cubic IrRh7 intermetallic (Fm-3m)
functional: LDA
electronic DOS in a window of about ±0.2 eV centered on the Fermi energy: 1.250 states/eV per atom

rock salt scandium monosulfide (Fm-3m), +2.4% uniaxial strain along [110]
functional: HSE06
electronic DOS in a window of about ±0.2 eV centered on the Fermi energy: 0.416 states/eV per atom
average Fermi velocity: 9.011 10⁵ m/s
E_strain: 3.675 meV atom⁻¹
axial stress under uniaxial loading (tensile positive): 2.614 GPa

tetragonal cobalt palladium silicide (Co4PdSi5) (P4/m)
functional: HSE06
electronic DOS in a window of about ±0.2 eV centered on the Fermi energy: 0.217 states/eV per atom
spin polarization near EF: -20.53 %
maximum spin magnetic moment on a single atom: 0.869 Bohr magnetons

L12 TiAl3 (Pm-3m), -0.75% biaxial strain in the (001) plane
functional: MN15-L
electronic DOS in a window of about ±0.2 eV centered on the Fermi energy: 0.531 states/eV per atom
average Fermi velocity: 5.525 10⁵ m/s

Cs2RbNbOF5 (I4mm)
functional: HSE06
remark: doubtful: the average over energy may be far from the value at the Fermi level itself, and can even change the other way
electronic DOS in a window of about ±0.2 eV centered on the Fermi energy: 0.546 states/eV per atom

monoclinic Co2Fe5Pd3 intermetallic (P2/m)
functional: optB86b-vdW
electronic DOS in a window of about ±0.2 eV centered on the Fermi energy: 0.815 states/eV per atom
spin polarization near EF: -62.45 %
maximum spin magnetic moment on a single atom: 2.848 Bohr magnetons

tetragonal SRO (I4/mcm), -2% uniaxial strain along [001]
functional: r2SCAN+SOC
electronic DOS in a window of about ±0.2 eV centered on the Fermi energy: 0.252 states/eV per atom
maximum spin magnetic moment on a single atom: 1.417 Bohr magnetons
maximum absolute site-resolved orbital moment m_orb: 0.033 Bohr magnetons
measured: unstrained SrRuO3 (Pnma): ordered moment = 1.4 μB (for Ru, neutron powder diffraction)

orthorhombic titanium tungsten palladium germanide (Ti2WPd3Ge3) (Amm2)
functional: r2SCAN
electronic DOS in a window of about ±0.2 eV centered on the Fermi energy: 0.680 states/eV per atom

tetragonal LaPtAuZn2 intermetallic (P4/nmm)
functional: PBEsol
electronic DOS in a window of about ±0.2 eV centered on the Fermi energy: 0.557 states/eV per atom

orthorhombic VIr intermetallic (Cmcm)
functional: r2SCAN
electronic DOS in a window of about ±0.2 eV centered on the Fermi energy: 0.539 states/eV per atom

orthorhombic HfZrZn4 intermetallic (Immm), (100) surface plane, 8.5 Å film
functional: HSE06
electronic DOS in a window of about ±0.2 eV centered on the Fermi energy: 0.771 states/eV per atom

CrRh3 (Pm-3m), +2% biaxial strain in the (001) plane
functional: mBEEF
electronic DOS in a window of about ±0.2 eV centered on the Fermi energy: 0.958 states/eV per atom
average Fermi velocity: 5.027 10⁵ m/s
spin polarization near EF: 24.04 %
maximum spin magnetic moment on a single atom: 2.934 Bohr magnetons

hexagonal lutetium copper germanide (LuCuGe) (P6_3mc)
functional: r2SCAN
electronic DOS in a window of about ±0.2 eV centered on the Fermi energy: 0.124 states/eV per atom
direction-averaged Drude plasma frequency: 2.196 eV
ħω_p,ab: 2.465 eV
intraband plasma frequency ωp (E ∥ c): 1.522 eV
bulk resistivity × MFP, directional mean: 58.93 10⁻¹⁶ Ω m²
ρλ perpendicular to the c-axis: 47.83 10⁻¹⁶ Ω m²

rhombohedral C2GeSi7 (R3m)
functional: r2SCAN
electronic DOS in a window of about ±0.2 eV centered on the Fermi energy: 0.104 states/eV per atom

IrRh2In3, (010) film, about 13 Å thick ({110} on the underlying cubic axes), with Tl for the outermost In
functional: HSE06
electronic DOS in a window of about ±0.2 eV centered on the Fermi energy: 0.359 states/eV per atom

trigonal CsIn5Bi2 intermetallic (P3m1)
functional: r2SCAN
remark: doubtful
electronic DOS in a window of about ±0.2 eV centered on the Fermi energy: 0.501 states/eV per atom

orthorhombic niobium titanium silicide (NbTiSi2) (Pmn2_1)
functional: HISS
electronic DOS in a window of about ±0.2 eV centered on the Fermi energy: 0.378 states/eV per atom

hexagonal titanium vanadium molybdenum nitride (TiVMo2N4) (P-6m2), (11-20) surface plane, 5.6 Å film
functional: r2SCAN+SOC
electronic DOS in a window of about ±0.2 eV centered on the Fermi energy: 0.630 states/eV per atom

tetragonal WCu2Al intermetallic (P4mm)
functional: PBEsol
electronic DOS in a window of about ±0.2 eV centered on the Fermi energy: 0.375 states/eV per atom
average Fermi velocity: 5.283 10⁵ m/s
arithmetic mean of the Voigt and Reuss shear moduli: 75.49 GPa
isotropic Young's modulus in the Voigt–Reuss–Hill (VRH) scheme: 199.6 GPa
C11: 314.6 GPa
C12: 116.5 GPa

TiTaNbIr (F-43m), -1.5% biaxial strain in the (001) plane, other dimensions held
functional: MS1
electronic DOS in a window of about ±0.2 eV centered on the Fermi energy: 0.707 states/eV per atom
average Fermi velocity: 3.824 10⁵ m/s
E_strain: 12.70 meV atom⁻¹
average in-plane stress (σxx + σyy)/2 (tensile > 0): -8.312 GPa

trigonal hafnium zirconium bismuth arsenide (Hf3ZrBi2As2) (P3m1), (11-20) surface plane, 5.9 Å film
functional: PBEsol
electronic DOS in a window of about ±0.2 eV centered on the Fermi energy: 0.456 states/eV per atom

Cu3AsTe4 (I-42m), +1% uniaxial strain along [100]
functional: HSE06
electronic DOS in a window of about ±0.2 eV centered on the Fermi energy: 0.140 states/eV per atom

tetragonal Nb5W4 intermetallic (I4/mmm), -1.5% biaxial strain in the (001) plane
functional: PBEsol
electronic DOS in a window of about ±0.2 eV centered on the Fermi energy: 0.725 states/eV per atom
E_strain: 10.17 meV atom⁻¹
average in-plane stress (σxx + σyy)/2 (tensile > 0): -5.894 GPa

tetragonal BaZn2Bi2 intermetallic (I4/mmm)
functional: r2SCAN
electronic DOS in a window of about ±0.2 eV centered on the Fermi energy: 0.238 states/eV per atom

cubic CuAl3 intermetallic (Pm-3m)
functional: SCAN
electronic DOS in a window of about ±0.2 eV centered on the Fermi energy: 0.367 states/eV per atom
average Fermi velocity: 12.30 10⁵ m/s

hexagonal Ag3Sn intermetallic (P6_3/mmc), +1.6% biaxial strain in the (10-10) plane
functional: r2SCAN-L
remark: doubtful
electronic DOS in a window of about ±0.2 eV centered on the Fermi energy: 0.277 states/eV per atom

ZnV2Se4 (C2/m), +1% biaxial strain in the (001) plane
functional: r2SCAN
electronic DOS in a window of about ±0.2 eV centered on the Fermi energy: 0.429 states/eV per atom
E_strain: 1.626 meV atom⁻¹
average in-plane stress (σxx + σyy)/2 (tensile > 0): 1.428 GPa

tetragonal manganese nickel copper nitride (MnNi2CuN) (P4/mmm)
functional: PBEsol
remark: not the ground state
electronic DOS in a window of about ±0.2 eV centered on the Fermi energy: 0.832 states/eV per atom
spin polarization near EF: -8.49 %
arithmetic mean of the Voigt and Reuss shear moduli: 65.40 GPa
isotropic Young's modulus in the Voigt–Reuss–Hill (VRH) scheme: 174.0 GPa
C11: 371.9 GPa
C12: 137.0 GPa

tetragonal Hf3TiPd2 intermetallic (P4mm), -1.6% biaxial strain in the (001) plane
functional: PBEsol
electronic DOS in a window of about ±0.2 eV centered on the Fermi energy: 0.697 states/eV per atom
E_strain: 3.080 meV atom⁻¹
average in-plane stress (σxx + σyy)/2 (tensile > 0): -1.733 GPa

monoclinic Pd8TeSe (C2), +2% biaxial strain in the (001) plane
functional: HSE03
electronic DOS in a window of about ±0.2 eV centered on the Fermi energy: 0.491 states/eV per atom

orthorhombic yttrium iridium boride (YIr2B2) (Fddd)
functional: PBEsol
electronic DOS in a window of about ±0.2 eV centered on the Fermi energy: 0.467 states/eV per atom

cubic NbRu2Mg intermetallic (Fm-3m)
functional: PBEsol
electronic DOS in a window of about ±0.2 eV centered on the Fermi energy: 0.740 states/eV per atom
average Fermi velocity: 4.070 10⁵ m/s
arithmetic mean of the Voigt and Reuss shear moduli: 90.98 GPa
isotropic Young's modulus in the Voigt–Reuss–Hill (VRH) scheme: 238.2 GPa
C11: 326.6 GPa
C12: 148.6 GPa